{"formula": "hexagonal Hf2Fe3Pt", "sg": "P6_3/mmc", "xc": "DFT-r2SCAN", "CIELAB lightness": 81, "a* coordinate in CIELAB color space": 0.00, "b* value": 1, "chroma (C*_ab)": 1}
{"formula": "Ba6Co25S27", "sg": "P-1", "xc": "DFT-r2SCAN", "distance to the convex hull [meV per atom]": 63, "cohesive energy E_c [eV atom⁻¹]": 4.43, "density [g/cm^3]": 4.98}
{"formula": "orthorhombic MnFe4IrGa2", "sg": "Pmm2", "xc": "DFT-r2SCAN", "maximum local moment m_max [μB]": 3.48, "saturation magnetization [T]": 0.00, "abs((N_↑ − N_↓)/(N_↑ + N_↓)) at E_F [%]": 0.00, "magnetic energy difference ΔE = E_other − E_FM (lowest-energy other order) [meV per magnetic atom]": -9}
{"formula": "gittinsite (CaZrSi2O7)", "case": "free holes", "xc": "r²SCAN + SOC", "S (600 K, doping 1e+18 cm⁻³) [μV K⁻¹]": 796, "S (600 K, doping 1e+19 cm⁻³) [μV K⁻¹]": 598, "S (600 K, doping 1e+20 cm⁻³) [μV K⁻¹]": 400, "S (600 K, doping 1e+21 cm⁻³) [μV K⁻¹]": 206}
{"formula": "trigonal CaCu2Te2", "sg": "P-3m1", "xc": "DFT-HSE06", "lowest optical phonon frequency at Γ (imaginary shown as negative) [cm^-1]": 37.06}
{"formula": "YMg11Au", "sg": "C2/m", "xc": "DFT-r2SCAN", "electron count per formula unit in the interstitial region": 4.35}
{"formula": "Ba4B11O20F", "sg": "Cmc21", "xc": "DFT-HSE06", "ΔE_f [eV atom⁻¹]": -2.82}
{"formula": "MnNb4O12", "sg": "P1", "xc": "r²SCAN+U", "Néel point [K]": 3.3, "T_MF [K]": 6.0, "paramagnetic Curie–Weiss temperature [K]": -6.5, "magnon energy bandwidth [meV]": 1.1, "maximum spin wave speed c_max [km/s]": 0.66, "lowest magnon velocity [km/s]": 0.23}
{"formula": "amorphous O66.67Zr33.33", "case": "Pt in an interstitial position (Pt(i))", "xc": "DFT-HSE06", "remark": "this method failed its lab check; a learned potential made the glass", "SD of the (+3/+2) level above E_V over sites [eV]": 0.24, "SD of the (+2/+1) level above E_V over sites [eV]": 0.58, "SD of the (+1/0) level above E_V over sites [eV]": 0.37, "SD of the (0/-1) level above E_V over sites [eV]": 0.23}
{"formula": "rhombohedral lead sesquioxide", "sg": "R-3", "case": "free holes", "xc": "HSE06 + SOC", "S (300 K, doping 1e+18 cm⁻³) [μV K⁻¹]": 669, "S (300 K, doping 1e+19 cm⁻³) [μV K⁻¹]": 471, "S (300 K, doping 1e+20 cm⁻³) [μV K⁻¹]": 273, "S (300 K, doping 1e+21 cm⁻³) [μV K⁻¹]": 88}
{"formula": "rhombohedral Au6Zn8Ga", "sg": "R-3", "xc": "DFT-r2SCAN", "ω_p [eV]": 6.19, "v_F,rms [×10⁵ m/s]": 9.82, "ρ·λ [×10⁻¹⁶ Ω m²]": 13.7, "lowest plasma frequency ω_p [eV]": 5.50, "maximum plasma energy ħω_p [eV]": 6.50, "best-axis ρλ [×10⁻¹⁶ Ω m²]": 12.9}
{"formula": "cubic MgCoIrAl", "sg": "F-43m", "xc": "DFT-r2SCAN", "ΔE_f [eV atom⁻¹]": -0.48}
{"formula": "rhombohedral ZnSn4Sb5", "sg": "R3m", "xc": "r²SCAN+rVV10", "cell volume per atom [Å^3/atom]": 34.9}
{"formula": "orthorhombic HfGe", "sg": "Cmcm", "xc": "G0W0@r²SCAN", "inelastic lifetime τ of 2 eV electrons in the G0W0 approximation [fs]": 11.2, "λ_IMFP of electrons at an energy of 2 eV (G0W0) [nm]": 7.0, "λ_IMFP of electrons at an energy of 5 eV (G0W0) [nm]": 1.1, "τ_h at 2 eV (G₀W₀) [fs]": 10.6, "inelastic scattering length of holes at 2 eV in the G0W0 approximation [nm]": 4.4}
{"formula": "triclinic H2AlBr5", "sg": "P1", "xc": "HSE06+D3(BJ)", "remark": "without LO-TO splitting", "highest Γ-point phonon frequency [cm^-1]": 2455}
{"formula": "trigonal SrAlOsO6", "sg": "P312", "xc": "DFT-r2SCAN", "magnitude of e²qQ/h at the Al site [MHz]": 0.554, "highest zero-field quadrupole resonance frequency of the Al nuclei [MHz]": 0.157, "EFG V_zz (O) [×10²¹ V/m²]": 6.00, "oxygen electric field gradient (EFG) asymmetry parameter": 0.82, "magnitude of e²qQ/h at the O site [MHz]": 3.71, "highest zero-field quadrupole resonance frequency of the O nuclei [MHz]": 1.01}
{"formula": "rhombohedral Li8TaNb7O24", "sg": "R3", "xc": "DFT-r2SCAN", "position of the strongest infrared absorption band [cm^-1]": 580, "band strength A of the most intense IR absorption [km/mol]": 16009, "total IR intensity [km/mol]": 61255, "highest polar LO phonon frequency [cm^-1]": 893}
{"formula": "Mg2AuAlSe4", "sg": "I-42m", "case": "electrons", "xc": "HSE06 + SOC", "S (300 K, doping 1e+18 cm⁻³) [μV K⁻¹]": -273, "S (300 K, doping 1e+19 cm⁻³) [μV K⁻¹]": -106, "S (300 K, doping 1e+20 cm⁻³) [μV K⁻¹]": -28}
{"formula": "cubic cadmium hexafluorozirconate", "sg": "Fm-3m", "xc": "DFT-r2SCAN", "11 component of the elastic stiffness tensor in Voigt notation [GPa]": 172, "12 component of the elastic stiffness tensor in Voigt notation [GPa]": 26.1, "44 component of the elastic stiffness tensor in Voigt notation [GPa]": 8.3}
{"formula": "MgFeGe2O6", "sg": "C2/c", "xc": "r²SCAN+U", "root-mean-square displacement of Mg along one axis at 298 K [Å]": 0.077, "root-mean-square displacement of Fe along one axis at 298 K [Å]": 0.072, "root-mean-square displacement of Ge along one axis at 298 K [Å]": 0.063, "root-mean-square displacement of O along one axis at 298 K [Å]": 0.079}
{"formula": "I-42d CuBSe2 (101) on a Cmce P (010) substrate", "xc": "r²SCAN+rVV10 with HSE06 band edges", "valence band offset (CuBSe2 relative to P) [eV]": -0.20, "conduction band offset (CuBSe2 relative to P) [eV]": 1.75}
{"formula": "orthorhombic LiMnF4·H2O", "sg": "Pnma", "xc": "r²SCAN+U", "root-mean-square displacement of Li along one axis at 0 K [Å]": 0.092, "root-mean-square displacement of Mn along one axis at 0 K [Å]": 0.041, "root-mean-square displacement of O along one axis at 0 K [Å]": 0.074, "root-mean-square displacement of H along one axis at 0 K [Å]": 0.156, "root-mean-square displacement of F along one axis at 0 K [Å]": 0.066}
{"formula": "orthorhombic La2MnInS5", "sg": "Cmc2_1", "xc": "DFT-r2SCAN", "N_5d(E_F) of La in states/(eV·La atom)": 0.22, "N_4f(E_F) of La in states/(eV·La atom)": 0.078, "N_3d(E_F) of Mn in states/(eV·Mn atom)": 0.14, "N_5s(E_F) of In in states/(eV·In atom)": 0.95, "N_5p(E_F) of In in states/(eV·In atom)": 0.030, "N_3p(E_F) of S in states/(eV·S atom)": 0.13}
{"formula": "film of Fm-3m Au (100) on 4H SiC (10-10)", "xc": "r²SCAN+rVV10", "remark": "this method failed a lab check: work of separation", "work of interfacial separation [J/m2]": 2.72}
{"formula": "Rb2HgO", "sg": "Cm", "xc": "r²SCAN+rVV10", "calculated minimum direct band gap [eV]": 1.36, "calculated SOC-corrected band gap [eV]": 1.02}
{"formula": "P4_12_12 SiO2 (001) on a R-3m GaGeTe (0001) substrate", "xc": "r²SCAN+rVV10 with HSE06 band edges", "valence band offset (SiO2 relative to GaGeTe) [eV]": -4.30, "conduction band offset (SiO2 relative to GaGeTe) [eV]": 2.45}
{"formula": "L21 ScNi2Al", "xc": "DFT-r2SCAN", "Raman shift Δν̃ of the most intense peak [cm^-1]": 140}
{"formula": "BaPd2Sb2", "sg": "I4/mmm", "xc": "r²SCAN+rVV10", "ΔE_f [eV atom⁻¹]": -0.85}
{"formula": "InAlP2", "sg": "I-42d", "case": "on the r2SCAN structure", "measured": "In0.5Al0.5P (zincblende random alloy, F-43m): smallest direct gap 2.6 eV (film, low-temperature optical absorption)", "xc": "G0W0@r²SCAN", "calculated minimum direct band gap [eV]": 2.63}
{"formula": "tetragonal Mg3FePt12", "sg": "P4/mmm", "xc": "DFT-r2SCAN", "minimum Fe–Pt interatomic distance [Å]": 2.73, "nearest-neighbour Pt–Pt distance [Å]": 2.73, "minimum Mg–Pt interatomic distance [Å]": 2.77}
{"formula": "rhombohedral Sr2PtGa", "sg": "R3m", "xc": "r²SCAN+rVV10", "volume-normalized absorption cross section of a small nanosphere in water (400–700 nm) [μm²/μm³]": 43, "volume-normalized absorption cross section of a small nanosphere in water (700–1350 nm) [μm²/μm³]": 12}
{"formula": "cubic calcium fluoride", "sg": "Fm-3m", "case": "Na substituting for Ca (Na(Ca))", "xc": "DD-RSH-CAM", "remark": "further charges may be stable", "double donor level (+2/+1) above E_v [eV]": 2.93, "double donor level (+2/+1) below E_c [eV]": 10.41, "donor level (+1/0) above E_v [eV]": 2.97, "donor level (+1/0) below E_c [eV]": 10.37, "acceptor level (0/−1) above E_v [eV]": 3.85, "acceptor level (0/−1) below E_c [eV]": 9.49}